{"formula": "B2 Co5 Nb3", "sg": "P4/mbm", "xc": "r2SCAN meta-GGA", "shear modulus [GPa]": 102, "Young's modulus [GPa]": 269, "Poisson ratio": 0.31, "density [g/cm³]": 8.54, "hydrostatic bulk modulus [GPa]": 241, "universal anisotropy index": 0.72}
{"formula": "Ba5 Sr2 Zn1", "sg": "Pbam", "xc": "r2SCAN meta-GGA", "calculated band gap [eV]": 0.0}
{"formula": "RuIn3", "sg": "P42/mnm", "case": "electrons", "xc": "r²SCAN + SOC", "remark": "The undoped crystal's own electrons and holes change the coefficient by 10 μV/K or more up to 10¹⁹ per cm³ at 600 K and up to 10²⁰ at 900 K, and the second set's often at heavier doping and lower temperature too. Those values, of which some even have their sign reversed, hang on the gap, and on giving electrons and holes the same relaxation time. HSE06 gives these bands a gap of 0.56 eV", "Seebeck coefficient at 900 K (doping 1e+18 per cm³) [μV/K]": 164, "Seebeck coefficient at 900 K (doping 1e+19 per cm³) [μV/K]": 135, "Seebeck coefficient at 900 K (doping 1e+20 per cm³) [μV/K]": -154, "Seebeck coefficient at 900 K (doping 1e+21 per cm³) [μV/K]": -204}
{"formula": "Ag2 Cl3 Hg1 I1", "sg": "Cm", "xc": "r²SCAN+rVV10", "electrons per atom (filled shells, Cl 3p)": 5.6, "band centre from the valence band top (filled shells, Cl 3p) [eV]": -3.03}
{"formula": "Ba3 P3 Sn1", "sg": "P2₁/c", "xc": "r²SCAN+rVV10", "distance to the next valence band [eV]": 0.34}
{"formula": "dirubidium uranium hexafluoride", "sg": "Immm", "xc": "HSE06 hybrid DFT", "calculated least direct gap [eV]": 3.53}
{"formula": "Fe15 Mn1", "sg": "Pm3̄m", "xc": "r2SCAN meta-GGA", "remark": "metallic, and in good metals electrons carry most of the heat", "bulk over shear modulus": 2.27, "longitudinal sound speed [km/s]": 5.73, "transverse sound speed [km/s]": 3.02, "mean sound speed [km/s]": 3.37, "Debye temperature [K]": 442, "minimum lattice thermal conductivity [W/(m K)]": 1.3}
{"formula": "Al1 Bi1 S5 Sr2", "sg": "Cmc2₁", "case": "electron carriers", "xc": "r²SCAN + SOC", "Seebeck coefficient at 600 K (doping 1e+18 per cm³) [μV/K]": -638, "Seebeck coefficient at 600 K (doping 1e+19 per cm³) [μV/K]": -440, "Seebeck coefficient at 600 K (doping 1e+20 per cm³) [μV/K]": -244, "Seebeck coefficient at 600 K (doping 1e+21 per cm³) [μV/K]": -64}
{"formula": "Hf8C3P2N3", "sg": "P-3m1", "xc": "r2SCAN meta-GGA", "field gradient Vzz (P) [×10²¹ V/m²]": 0.32, "field gradient's asymmetry (P)": 0.00}
{"formula": "LaNiRhB2C", "sg": "I-4m2", "xc": "r2SCAN meta-GGA", "elastic constant (C11) [GPa]": 278, "elastic constant (C12) [GPa]": 152, "elastic constant (C13) [GPa]": 133, "elastic constant (C33) [GPa]": 305, "elastic constant (C44) [GPa]": 59.3, "elastic constant (C66) [GPa]": 139}
{"formula": "Nb1 O3 Sn1", "sg": "P1̄", "xc": "r²SCAN+rVV10", "density [g/cm³]": 5.77, "energy above competing phases [meV/atom]": 50, "cohesive energy [eV/atom]": 6.08, "states at Fermi level [per eV per atom]": 0.05}
{"formula": "F18 K1 Nb6 Y1", "sg": "R3", "xc": "r²SCAN shifted to the HSE06 gap", "refractive index at long wavelengths": 2.18, "electronic permittivity": 4.76, "refractive index at 589 nm": 3.34, "birefringence at long wavelengths": 0.001, "birefringence at 589 nm": 0.337, "onset of direct absorption at 1 per μm [eV]": 2.23}
{"formula": "K2 Ni1 O6 Pu1", "sg": "I4/mmm", "xc": "r²SCAN+U", "formation energy [eV/atom]": -2.0}
{"formula": "Ga4 In3 Sb7", "sg": "R3m", "xc": "GGA-PBEsol", "formation energy [eV/atom]": -0.1}
{"formula": "manganese silicon nitride(100) slab", "sg": "Pna2₁", "case": "terminated by N over MnSi", "xc": "r2SCAN meta-GGA", "filled surface states above valence top [eV]": 0.48, "empty surface states below conduction bottom [eV]": 0.58, "tensile surface stress averaged over directions [N/m]": -0.4}
{"formula": "Cu2AlBS4", "sg": "I-4", "case": "at 300 K", "xc": "r2SCAN meta-GGA", "lattice thermal conductivity [W/(m K)]": 7.1, "isotopically pure lattice thermal conductivity [W/(m K)]": 7.2, "lattice thermal conductivity in 100 nm grains [W/(m K)]": 2.8, "lattice thermal diffusivity [mm²/s]": 3.4, "isochoric heat capacity [MJ/(m³ K)]": 2.11, "heat capacity weighted anharmonic linewidth percent of frequency": 2.0}
{"formula": "Rb2NaTiF6", "sg": "Immm", "xc": "r²SCAN+U", "quadrupole coupling size (Na) [MHz]": 0.258, "highest NQR line (Na) [MHz]": 0.130, "field gradient Vzz (Ti) [×10²¹ V/m²]": 8.97, "field gradient's asymmetry (Ti)": 0.17, "quadrupole coupling size (Ti) [MHz]": 53.6, "highest NQR line (Ti) [MHz]": 11.4}
{"formula": "In2Se2S", "sg": "I41md", "xc": "r²SCAN+rVV10 and r²SCAN", "remark": "signs depend on the cell's orientation", "piezoelectric stress coefficient (e15) [C/m²]": -0.14, "piezoelectric stress coefficient (e31) [C/m²]": -0.16, "piezoelectric stress coefficient (e33) [C/m²]": 0.09}
{"formula": "PrTiN2", "sg": "Pmmn", "case": "(101) surface", "xc": "r2SCAN meta-GGA", "work function [eV]": 2.8}
{"formula": "zirconium(III) iodide", "sg": "Pmmn", "xc": "rev-vdW-DF2", "volume [Å³/atom]": 37, "experimental value": "ZrI3 (P63/mcm): volume = 37.78 Å³/atom (diffraction)"}
{"formula": "Al3 In5 P4 Sb4", "sg": "R3m", "case": "on the lattice of In5Al3As4Sb4", "xc": "GGA-PBEsol", "calculated band gap [eV]": 0.0}
{"formula": "Ge3 Sc2 Y3", "sg": "P6₃/mcm", "xc": "r2SCAN meta-GGA", "elastic constant (C11) [GPa]": 182, "elastic constant (C12) [GPa]": 53.1, "elastic constant (C13) [GPa]": 27.2, "elastic constant (C33) [GPa]": 152, "elastic constant (C44) [GPa]": 53.2}
{"formula": "Bi1 Rb3 Se3", "sg": "P2₁3", "xc": "r²SCAN+rVV10", "shear modulus [GPa]": 8, "Young's modulus [GPa]": 20}
{"formula": "Na3Li3Al2F12", "sg": "Ia-3d", "xc": "r2SCAN meta-GGA", "field gradient Vzz (Na) [×10²¹ V/m²]": -0.42, "field gradient's asymmetry (Na)": 0.81, "quadrupole coupling size (Na) [MHz]": 1.05, "highest NQR line (Na) [MHz]": 0.581, "field gradient Vzz (Li) [×10²¹ V/m²]": -0.008, "field gradient's asymmetry (Li)": 0.00}
{"formula": "Au3 Zr2", "sg": "P4/nmm", "xc": "r2SCAN meta-GGA", "states at the Fermi level per eV per atom of its element (Zr 4d)": 0.70, "states at the Fermi level per eV per atom of its element (Au 5d)": 0.064}
{"formula": "Ge3 O8 Sn1", "sg": "Cmmm", "xc": "r2SCAN meta-GGA", "formation energy [eV/atom]": -1.8}
{"formula": "Ge₂As₂Te₅ (0001)/Ga₂AsP (100) [zincblende (110)] stack", "xc": "r²SCAN+rVV10", "work of separation [J/m²]": 0.31, "shortest distance across [Å]": 2.73, "interface dipole [eV]": -0.34}
{"formula": "SrNi3Zn6", "sg": "R3m", "xc": "r2SCAN meta-GGA", "interband ε2 (3 eV)": 14, "interband ε2 (5 eV)": 5.6}
{"formula": "K3Ce2PaTe6", "sg": "C2/m", "xc": "r²SCAN+rVV10", "mean Bader basin volume (K) [Å³]": 22.4, "mean Bader basin volume (Ce) [Å³]": 23.4, "mean Bader basin volume (Pa) [Å³]": 24.7, "mean Bader basin volume (Te) [Å³]": 51.6}
{"formula": "CuPdAu10", "sg": "C2/m", "xc": "GGA-PBEsol", "formation energy [eV/atom]": 0.0}
{"formula": "a-Sn-Al-Si-In-O (cation ratio Sn:Al:Si:In = 44:30:14:12)", "xc": "r²SCAN+rVV10", "remark": "a learned potential made the glass; this method failed its lab check; its conductivities tend to be low", "Allen-Feldman thermal conductivity at 300 K [W/(m K)]": 0.803, "thermal diffusivity at 300 K [mm²/s]": 0.336}
{"formula": "Ag2 Ge1 Mg1 O4", "sg": "I4̄", "case": "missing Mg atom", "xc": "r²SCAN with HSE06 band edges", "unpaired electrons (charge -1)": 1, "unpaired electrons (charge -2)": 0.00}